TaNiPtZn (F4̄3m, #216); r²SCAN; volume 14.4 Å³/atom
CeScSi-type GdTiGe; r²SCAN; volume 21.5 Å³/atom [measured: volume = 21.33 Å³/atom (diffraction)]
lithium niobate-type MgTiO₃; GGA-PBEsol; volume 10.2 Å³/atom [measured: MgTiO3 (R-3): volume = 10.25 Å³/atom (diffraction)]
Pb₃SnS₄ (P4/mmm, #123); HSE; volume 26.1 Å³/atom
Th2CAs (I-42d); r²SCAN+rVV10; volume 21.5 Å³/atom
Pd₈Ge₂Sb (C2/m, #12); r²SCAN; volume 15.7 Å³/atom
cubic LaAlO3 (Pm-3m); revTPSS; volume 10.9 Å³/atom [measured: volume = 11.11 Å³/atom (diffraction)]
Zn2SiO4 (R-3); HSE; volume 12.6 Å³/atom [measured: volume = 12.42 Å³/atom (diffraction)]
CoNiCuAl₃ (P3m1, #156); SevenNet-0 (machine-learned potential); volume 12.2 Å³/atom
Ru2CuAl (P2/m); DFT-LDA; volume 12.8 Å³/atom
Cs₂HfF₄Cl₂ (C2/m, #12); r²SCAN; volume 25.0 Å³/atom
(NH₄)₂VO(P₂O₇) (P4bm, #100); r²SCAN+U+rVV10; volume 9.2 Å³/atom
(Cl₂)(AsF₆) (C2/m, #12); r²SCAN+rVV10; volume 15.0 Å³/atom
pyrochlore Mn₂Sc₂O₇; r²SCAN+U; volume 10.0 Å³/atom
C₅H₄N₂O₃Se₂ (P1̄, #2), at 3 GPa; rVV10; volume 10.5 Å³/atom
C₇H₅FO₃ (P2₁/c, #14); r²SCAN+rVV10; volume 9.2 Å³/atom
Ba₅In₉ (Cmcm, #63); r²SCAN; volume 33.8 Å³/atom
TlCeCdTe₃ (Cmcm, #63); r²SCAN+rVV10; volume 34.3 Å³/atom
YCuGa₃ (I4mm, #107); r²SCAN; volume 17.6 Å³/atom
HfNiIrZn (I4̄m2, #119); r²SCAN; volume 14.6 Å³/atom
Be₂Ge₂P₃As (C2, #5); mBEEF; volume 17.9 Å³/atom
AuRhS₂ (P6₃/mmc, #194); r²SCAN+rVV10; volume 18.7 Å³/atom
TaV₃Ru₆ (P2₁/m, #11); r²SCAN; volume 13.9 Å³/atom
CdMgSSe (R3m), -1.5% biaxial strain in the (0001) plane; r²SCAN; volume 25.3 Å³/atom